DFT results

DFT-PBEsol gives Li2Mg2SbAs [P4mm] (remark: doubtful: two programs disagree under PBEsol) a lowest zone-centre optic mode frequency (negative when imaginary) of -76.71 cm^-1.

vdW-DF-cx gives GeHfO₃ [R3m, no. 160] a lowest zone-centre optic mode frequency (negative when imaginary) of 153.2 cm^-1.

PET-OMAD-S (machine-learned potential) gives SrPdZnGa2 [I-4m2] a lowest zone-centre optic mode frequency (negative when imaginary) of 52.29 cm^-1.

HISS gives CuNb₅ [Cmmm, no. 65] a lowest zone-centre optic mode frequency (negative when imaginary) of 113.5 cm^-1.

DFT-HSE06 gives Fe2AlSi [P4/mmm] a lowest zone-centre optic mode frequency (negative when imaginary) of 213.6 cm^-1.

DFT-PBEsol gives In₂AlAg₃Te₆ [C2, no. 5] a lowest zone-centre optic mode frequency (negative when imaginary) of 31.10 cm^-1.

HSEsol+SOC predicts that SrGeF₆ (strontium hexafluorogermanate) [R3̄, no. 148] has a lowest zone-centre optic mode frequency (negative when imaginary) of 48.13 cm^-1.

DFT-r2SCAN gives Sn₄Ni [I4/mmm, no. 139] (-2.4% biaxial strain in the (001) plane) a lowest zone-centre optic mode frequency (negative when imaginary) of 42.52 cm^-1.

PET-MAD-S 1.6+D3(BJ) (machine-learned potential) gives cubic titanium disulphide [Fd3̄m, no. 227] (-1.5% biaxial strain in the (110) plane) a lowest zone-centre optic mode frequency (negative when imaginary) of 109.5 cm^-1.

PET-MAD-S 1.6 (machine-learned potential) gives MoWO₆ [R3m, no. 160] (+1% uniaxial strain along [0001]) a lowest zone-centre optic mode frequency (negative when imaginary) of -57.18 cm^-1.

r2SCAN+D3(BJ) predicts that MgCu₂SiO₄ [C2/m, no. 12] has a lowest zone-centre optic mode frequency (negative when imaginary) of 115.3 cm^-1, an average high-frequency dielectric constant of 5.296 and a long-wavelength index of refraction (isotropic average) of 2.301.

PET-OMat-S (machine-learned potential) gives Cu2AuIn2 [P3m1] a lowest zone-centre optic mode frequency (negative when imaginary) of 51.37 cm^-1.

PET-MAD-S 1.6+D3(BJ) (machine-learned potential) predicts that LuYRbF₇ [Amm2, no. 38] has a lowest zone-centre optic mode frequency (negative when imaginary) of 39.40 cm^-1.

DFT-PBEsol predicts that MgHg5Se4Te2 [P3m1] (on the lattice of MgCd5Se4Te2) has a lowest zone-centre optic mode frequency (negative when imaginary) of 13.88 cm^-1.

PET-OMAD-S (machine-learned potential) gives Sn₃Pd₂Ca₃ [C2/m, no. 12] a lowest zone-centre optic mode frequency (negative when imaginary) of 35.11 cm^-1.

SevenNet-0 (machine-learned potential) gives Al₂Ga₃TlSb₆ [P3m1, no. 156] a lowest zone-centre optic mode frequency (negative when imaginary) of 18.83 cm^-1.

PET-OMat-S+D3(BJ) (machine-learned potential) predicts that Ga₄CdSb₄Te [R3m, no. 160] has a lowest zone-centre optic mode frequency (negative when imaginary) of 23.70 cm^-1.

r2SCAN+D3(BJ) gives GaIn₂Lu₂N₅ [R3̄m, no. 166] a lowest zone-centre optic mode frequency (negative when imaginary) of 56.68 cm^-1, an average high-frequency dielectric constant of 8.193 and a long-wavelength index of refraction (isotropic average) of 2.862.

DFT-r2SCAN predicts that B₃P₂Sb [P3m1, no. 156] (-1% biaxial strain in the (0001) plane) has a lowest zone-centre optic mode frequency (negative when imaginary) of 129.4 cm^-1, an average lattice thermal conductivity at 300 K of 159.6 W m-1 K-1, a κ_ph(300 K) perpendicular to the c axis of 196.8 W m-1 K-1, a lattice thermal conductivity parallel to c (300 K) of 84.99 W m-1 K-1 and an isotropic average of the lattice thermal conductivity tensor at 300 K in the absence of isotopic disorder of 185.1 W m-1 K-1.

DFT-PBEsol gives Sr2PdPtSb2 [Pc] (on the lattice of Sr2PdPtAs2) a lowest zone-centre optic mode frequency (negative when imaginary) of 30.08 cm^-1.

PET-OMat-S (machine-learned potential) gives Bi₅Sn₂Ba₄ [P2/m, no. 10] a lowest zone-centre optic mode frequency (negative when imaginary) of 18.96 cm^-1.

PET-MAD-S 1.6 (machine-learned potential) gives ZnHg₃S₃Te [R3m, no. 160] a lowest zone-centre optic mode frequency (negative when imaginary) of 10.22 cm^-1.

DFT-HSE06 gives GaNiPtHf [F4̄3m, no. 216] a lowest zone-centre optic mode frequency (negative when imaginary) of 45.54 cm^-1.

DFT-HSE06 gives HgCd₃STe₃ [Pm, no. 6] (at 1.5 GPa) a lowest zone-centre optic mode frequency (negative when imaginary) of 21.07 cm^-1.

DFT-r2SCAN predicts that Mg2TiGeO6 [C2/m] has a lowest zone-centre optic mode frequency (negative when imaginary) of -97.34 cm^-1, an average high-frequency dielectric constant of 4.412 and a long-wavelength index of refraction (isotropic average) of 2.100.

PET-OMAD-S (machine-learned potential) predicts that BeCd₃SeTe₃ [Pmm2, no. 25] (on the lattice of Hg3BeSeTe3) has a lowest zone-centre optic mode frequency (negative when imaginary) of 36.09 cm^-1.

PET-OMat-S (machine-learned potential) gives W2IrNi [Pmm2] (+3% uniaxial strain along [100]) a lowest zone-centre optic mode frequency (negative when imaginary) of 77.93 cm^-1.

DFT-PBEsol predicts that Cu₂Si [P4/nmm, no. 129] has a lowest zone-centre optic mode frequency (negative when imaginary) of 89.79 cm^-1.

DFT-r2SCAN gives Heusler InCu₂Gd a lowest zone-centre optic mode frequency (negative when imaginary) of 100.3 cm^-1.

PET-OMat-S (machine-learned potential) predicts that CuW₅ [Cmmm, no. 65] has a lowest zone-centre optic mode frequency (negative when imaginary) of 76.16 cm^-1.

DFT-PBEsol predicts that LiIO₃ (lithium iodate) [P6₃, no. 173] (at 5 GPa) has a lowest zone-centre optic mode frequency (negative when imaginary) of 150.4 cm^-1, an average lattice thermal conductivity at 300 K of 4.480 W m-1 K-1, a κ_ph(300 K) perpendicular to the c axis of 4.191 W m-1 K-1, a lattice thermal conductivity parallel to c (300 K) of 5.060 W m-1 K-1 and an isotropic average of the lattice thermal conductivity tensor at 300 K in the absence of isotopic disorder of 4.488 W m-1 K-1. Measurements on LiIO3 (P63) at ambient pressure find a thermal conductivity of 0.65 W/(m K) (along c, 298 K). Measurements on LiIO3 (α, P63) at ambient pressure find a thermal conductivity of 1.27 W/(m K) (single crystal, in the basal plane).

MACE-MPA-0 (machine-learned potential) gives Pb₃GeO₆ [R3̄, no. 148] a lowest zone-centre optic mode frequency (negative when imaginary) of 64.81 cm^-1.